First-principles data

With DFT-r2SCAN, we obtain for La₂CuPN in P2₁/m a minimum copper–nitrogen bond distance d_min of 1.95 Å, a minimum copper–phosphorus bond distance d_min of 2.32 Å and a minimum lanthanum–nitrogen bond distance d_min of 2.37 Å.

Calculations on the cadmium zirconium nitride CdZrN₂ in I4₁/amd with BEEF-vdW (remark: without LO-TO splitting) yield a highest-frequency Γ mode without LO–TO splitting of 490 cm⁻¹.

Calculations on Li₂GeTe₃ in Cm (chemically ordered, Cm) with DFT-r2SCAN (remark: doubtful) yield an average electron effective mass of 0.20 m0.

With r2SCAN+rVV10, we obtain for Ca₄SbNTe in Cmcm (remark: without LO-TO splitting) a highest-frequency Γ mode without LO–TO splitting of 467 cm⁻¹.

With DFT-r2SCAN, we obtain for intermetallic Sr₃Cu₄Zn₂ in C2/m a rigidity modulus of 18.6 GPa, a Young modulus of 49.3 GPa, a Poisson's ratio σ of 0.32, a volumetric mass density of 5.17 g/cm3, a bulk modulus of 45.3 GPa and a universal anisotropy of 0.14.

With DFT-r2SCAN, we obtain for the potassium silver manganese bromide K₂AgMnBr₆ in P2₁/c a width of the magnon spectrum of 55 meV.

Calculations on Hf2Pd3Cu2 in C2/m with DFT-r2SCAN yield an optical dielectric constant (real part, 633 nm) of 5.6 and a dielectric loss factor ε″ at 633 nm wavelength of 19.

As measured, FeVMoO7 (P-1) has a Néel temperature of 10.8 K. Calculations on the iron vanadium molybdenum oxide FeVMoO₇ in P1̄ with r2SCAN+U yield an antiferromagnetic transition temperature of 3.0 K, a mean-field critical temperature of 14 K, a Weiss temperature of -29 K, a width of the magnon spectrum of 2.0 meV and a maximum magnon velocity of 0.92 km/s.

With DFT-r2SCAN, we obtain for PaCuPO in P4/nmm a Fermi-level density of states of 0.48 per eV per atom.

Calculations on intermetallic V₃Mo in Fm3̄m with DFT-r2SCAN yield a volumetric mass density of 7.42 g/cm3.

Calculations on the potassium copper thorium sulfide KCuThS₃ in Cmcm with DFT-r2SCAN yield a bulk modulus K of 35 GPa.

Calculations on PdCr(NH₃)₄O₄ in I4₁/amd with r2SCAN+rVV10 yield a density-of-states mass of conduction electrons of 11 m0, an effective density of states for electrons at T = 300 K of 8.9e+20 cm⁻³, an energy offset of the second conduction band from the first of 0.00 eV, an effective hole mass of 50 m0, a hole DOS mass mdh of 30 m0 and an effective DOS Nv (T = 300 K) of 4.1e+21 cm⁻³.

With DFT-r2SCAN, we obtain for the strontium ytterbium americium oxide Sr₂YbAmO₆ in P2₁/c a mean atomic volume of 14.8 A^3/atom.

With DFT-r2SCAN, we obtain for the calcium palladium silicide Ca₂PdSi₃ in P6/mmm a mean atomic volume of 20.6 A^3/atom.

Calculations on the lutetium zinc oxide Lu₂ZnO₄ in C2/m with DFT-r2SCAN yield an ε(0) of 14.5.

Calculations on intermetallic TaW₄Cr₄ in I4/mmm (biaxial ε∥ = -2%, (001) plane) with DFT-r2SCAN yield a density of electronic states g(E) within roughly 0.2 eV on either side of the Fermi level of 0.477 states/eV per atom and a direction-averaged in-plane stress σip (positive for tension) of -11.11 GPa.

With DFT-r2SCAN, we obtain for LaTiNbO6 in C2 (remark: signs depend on the cell's orientation) a linear electrooptic coefficient r12 (ionic term) of -1.00 pm/V, a linear electrooptic coefficient r52 (ionic term) of 0.80 pm/V, a linear electrooptic coefficient r43 (ionic term) of -0.55 pm/V, a linear electrooptic coefficient r41 (ionic term) of 0.63 pm/V, a linear electrooptic coefficient r22 (ionic term) of -0.52 pm/V and a linear electrooptic coefficient r63 (ionic term) of 0.18 pm/V.

With r2SCAN+rVV10, we obtain for the potassium zirconium selenide KZr₂Se₆ in Immm a zz component of the K electric-field-gradient tensor in its principal axis system of -1.66 ×10²¹ V/m², a K quadrupolar asymmetry parameter ηQ of 0.28, a modulus of the potassium nuclear quadrupole coupling e²Qq/h of 2.42 MHz, a highest K NQR frequency of 1.23 MHz, a zz component of the Zr electric-field-gradient tensor in its principal axis system of 0.75 ×10²¹ V/m² and a Zr quadrupolar asymmetry parameter ηQ of 0.33.

Calculations on tetragonal BaO₂ (110)/orthorhombic CaCl₂ (100) with r2SCAN+rVV10 with HSE06 band edges yield a valence band offset Ev(BaO₂) − Ev(CaCl₂) of 2.76 eV and a conduction band offset Ec(BaO₂) − Ec(CaCl₂) of -0.432 eV.

With r2SCAN+SOC, we obtain for BiGaO3 in Pmc21 a spin-splitting energy ΔE (VB) of 26 meV, a spin-splitting coefficient αVB of 0.28 eV Å and an energy separation of the spin-split conduction bands of 0.00 meV.

Calculations on Li_Mg in magnesium orthosilicate (Mg₂SiO₄) in Cmc2₁ (Wyckoff position 4a at (0, 0.36, 0.17), chemical potentials most favourable to the defect) with r2SCAN with HSE06 band edges (remark: further charges may be stable) yield a defect formation energy of the +1 charge state for EF at the valence band edge of 1.82 eV, a defect formation energy of the 0 charge state for EF at the valence band edge of 1.01 eV and a defect formation energy of the -1 charge state for EF at the valence band edge of 2.51 eV.

Calculations on the francium mercury fluoride FrHg₃F₉ in P6/mmm with DFT-HSE06 yield a theoretical band gap of 0.00 eV.

Calculations on the thallium lead rhodium fluoride TlPbRhF₆ in P3̄1c with r2SCAN+SOC yield a spin-splitting energy ΔE (VB) of 0.00 meV, a spin-splitting coefficient αVB of 0.00 eV Å, an energy separation of the spin-split conduction bands of 0.00 meV and a conduction-band spin-splitting coefficient α of 0.00 eV Å.

Calculations on the vanadium platinum sulfide VPt₂S₆ in R3̄ (AFM, alternating (0001) planes) with HISS (remark: doubtful: the run may have ended in a false, metastable or unconverged electronic or spin state) yield a magnetization M of 0.00 Bohr magnetons per atom.

With DFT-r2SCAN, we obtain for Ca7Sb3O2 in I4/mmm a rigidity modulus of 32.2 GPa, a Young modulus of 80.6 GPa, a Poisson's ratio σ of 0.25, a volumetric mass density of 3.88 g/cm3, a bulk modulus of 52.8 GPa and a universal anisotropy of 0.63.

Calculations on n-type conduction in niobium sulfide Nb₂S₉ in P1̄ with r2SCAN+SOC (remark: The undoped crystal's own electrons and holes change the coefficient by 10 μV/K or more up to 10¹⁸ per cm³ at 900 K, and the second set's often at heavier doping and lower temperature too. Those values hang on the gap, and on giving electrons and holes the same relaxation time. r2SCAN usually makes a gap too narrow. HSE06 gives these bands a gap of 2.04 eV) yield a largest ratio of power factor to scattering time at 300 K of 8.9 ×10¹⁰ W/(m K² s), a largest ratio of power factor to scattering time at 600 K of 12 ×10¹⁰ W/(m K² s) and a largest ratio of power factor to scattering time at 900 K of 12 ×10¹⁰ W/(m K² s).

With r2SCAN+rVV10, we obtain for Mo4SnSTe9 in Cm a theoretical band gap of 0.00 eV.

Calculations on P42/mnm MgF2(101) on Pnma Cs2S(101) with r2SCAN+rVV10 yield a work per unit area to separate the interface into two free surfaces of 0.433 J m-2, a minimum distance across the interface d_min of 2.48 Å and an interfacial dipole of 2.03 eV.

With DFT-PBEsol, we obtain for Al5N3P2 in I4/mmm a formation energy per atom of -0.48 eV atom⁻¹.

With rVV10, we obtain for intermetallic Ti₂Ir₃Ga in P4/mmm a mean atomic volume of 15.3 A^3/atom.

With r2SCAN+U, we obtain for Co₃W(PO₄)₆ in P1 a zz component of the W electric-field-gradient tensor in its principal axis system of -3.66 ×10²¹ V/m² and a W quadrupolar asymmetry parameter ηQ of 0.64.

Calculations on a 1T-PtTe₂ (0001)/C40 NbGe₂ (101̄1) junction with r2SCAN+rVV10 yield a work per unit area to separate the interface into two free surfaces of 1.02 J m-2, a minimum distance across the interface d_min of 2.75 Å and a CPD of 0.0112 eV.